Simulation summary

α-quartz silica by hybrid DFT (HSE06) -> calculated least direct gap 8.08 eV [lab value: SiO2 (P42/mnm): optical gap 8.75 eV (single crystal, 290 K, optical absorption threshold)]
Cs2PtTe2S in #1 by hybrid DFT (HSE06) -> calculated least direct gap 1.86 eV, calculated band gap with spin-orbit coupling 1.77 eV
NaPb2VF8 in P-1 by hybrid DFT (HSE06) -> calculated least direct gap 3.71 eV, calculated band gap with spin-orbit coupling 3.64 eV
Ta2MoS8 in #50 by hybrid DFT (HSE06) -> calculated least direct gap 1.19 eV, calculated band gap with spin-orbit coupling 1.04 eV
K8P2S in #71 by r²SCAN+rVV10 -> calculated least direct gap 1.06 eV
BaMo(BO3)2 in #2 by hybrid DFT (HSE06) -> calculated least direct gap 1.95 eV
Rb2CaHf3O8 in #160 by hybrid DFT (HSE06) -> calculated least direct gap 5.49 eV, calculated band gap with spin-orbit coupling 5.44 eV, calculated least direct gap with spin-orbit coupling 5.44 eV
KBaCoH6 in #216 by hybrid DFT (HSE06) -> calculated least direct gap 4.35 eV, calculated band gap with spin-orbit coupling 4.24 eV
Na5MnI8 in #65 by hybrid DFT (HSE06) -> calculated least direct gap 0.58 eV
cadmium diphosphide in #98 by hybrid DFT (HSE06) -> calculated least direct gap 2.17 eV [lab value: CdP2 (P43212): band gap 2.02 eV (single crystal, 293 K)]
Co3OF5 in #2 by hybrid DFT (HSE06) -> calculated least direct gap 2.71 eV
Na2O2 in P-62m by hybrid DFT (HSE06) -> calculated least direct gap 4.41 eV
C9H7FN2O in #19 by hybrid DFT (HSE06) -> calculated least direct gap 4.41 eV, calculated band gap with spin-orbit coupling 4.15 eV
cubic potassium manganese fluoride by HSE06+D3 -> calculated least direct gap 5.19 eV